Simulation summary

crystal & space group & method & remark & result & measured \\
\hline
MoCo$_3$Ni$_3$ & No. 59 & r²SCAN & the magnetic order is undecided & maximum local moment m$_{max}$ 2.13 μB; magnetization 0.81 T; absolute DOS spin polarization at E$_F$ 28 % & - \\
Fe$_8$Pd$_9$Pt$_9$ & No. 83 & r²SCAN & - & maximum local moment m$_{max}$ 3.44 μB; magnetization 1.00 T; absolute DOS spin polarization at E$_F$ 49 %; energy of the lowest non-ferromagnetic order relative to the ferromagnetic state 32 meV per magnetic atom & - \\
SrV2O5 & Pmmn & r²SCAN & - & maximum local moment m$_{max}$ 0.69 μB; magnetization 0.00 T; energy of the lowest non-ferromagnetic order relative to the ferromagnetic state -21 meV per magnetic atom & - \\
ZrTiFeNiSb$_2$ & No. 11 & r2SCAN+rVV10 & - & maximum local moment m$_{max}$ 2.34 μB; magnetization 0.00 T; absolute DOS spin polarization at E$_F$ 0.00 %; energy of the lowest non-ferromagnetic order relative to the ferromagnetic state -5 meV per magnetic atom & - \\
Tc$_3$CoGe$_4$ & No. 146 & r²SCAN & - & maximum local moment m$_{max}$ 0.95 μB; magnetization 0.00 T; absolute DOS spin polarization at E$_F$ 0.00 %; energy of the lowest non-ferromagnetic order relative to the ferromagnetic state -13 meV per magnetic atom & - \\
SmCr$_2$Si$_2$ & No. 123 & r²SCAN & 4f moments left out & maximum local moment m$_{max}$ 3.01 μB; magnetization 0.00 T; absolute DOS spin polarization at E$_F$ 0.00 %; energy of the lowest non-ferromagnetic order relative to the ferromagnetic state -295 meV per magnetic atom & - \\
terbium iron germanide TbFe2Ge2 & I4/mmm & r²SCAN & 4f moments left out & maximum local moment m$_{max}$ 2.77 μB; magnetization 0.74 T; absolute DOS spin polarization at E$_F$ 5 %; energy of the lowest non-ferromagnetic order relative to the ferromagnetic state 32 meV per magnetic atom & saturation moment per atom 1.7 μB (in a saturating field, along c, 2 K, SQUID magnetisation at 70 kOe) \\
CsCl-type TiCo & - & r²SCAN & - & maximum local moment m$_{max}$ 1.40 μB; magnetization 0.39 T; absolute DOS spin polarization at E$_F$ 66 %; energy of the lowest non-ferromagnetic order relative to the ferromagnetic state 84 meV per magnetic atom & - \\
CsSc$_4$RuS$_4$ & No. 166 & r²SCAN & the magnetic order is undecided & maximum local moment m$_{max}$ 0.50 μB; magnetization 0.02 T; absolute DOS spin polarization at E$_F$ 3 %; energy of the lowest non-ferromagnetic order relative to the ferromagnetic state 0.0 meV per magnetic atom & - \\
Rb$_2$CuS$_2$ & No. 71 & r2SCANh & - & maximum local moment m$_{max}$ 0.40 μB; magnetization 0.00 T; energy of the lowest non-ferromagnetic order relative to the ferromagnetic state -25 meV per magnetic atom & - \\
Ti3Cr3GaGe2 & P-6 & r²SCAN & - & maximum local moment m$_{max}$ 2.43 μB; magnetization 0.42 T; absolute DOS spin polarization at E$_F$ 6 %; energy of the lowest non-ferromagnetic order relative to the ferromagnetic state 119 meV per magnetic atom & - \\
YZn & No. 63 & r²SCAN & the magnetic order is undecided & maximum local moment m$_{max}$ 0.14 μB; magnetization 0.09 T; absolute DOS spin polarization at E$_F$ 30 % & - \\
LaNiInRuO$_6$ & No. 77 & r2SCAN+U & - & maximum local moment m$_{max}$ 1.67 μB; magnetization 0.00 T; energy of the lowest non-ferromagnetic order relative to the ferromagnetic state -16 meV per magnetic atom & - \\
Sc6FeCu5 & Immm & r²SCAN & - & maximum local moment m$_{max}$ 1.62 μB; magnetization 0.00 T; absolute DOS spin polarization at E$_F$ 0.00 %; energy of the lowest non-ferromagnetic order relative to the ferromagnetic state -4 meV per magnetic atom & - \\
NdMg$_2$RuO$_6$ & No. 7 & r²SCAN & 4f moments left out & maximum local moment m$_{max}$ 1.53 μB; magnetization 0.00 T; energy of the lowest non-ferromagnetic order relative to the ferromagnetic state -20 meV per magnetic atom & - \\
Ca$_9$In$_3$O$_2$ & No. 164 & r²SCAN & the magnetic order is undecided & maximum local moment m$_{max}$ 0.15 μB; magnetization 0.01 T & - \\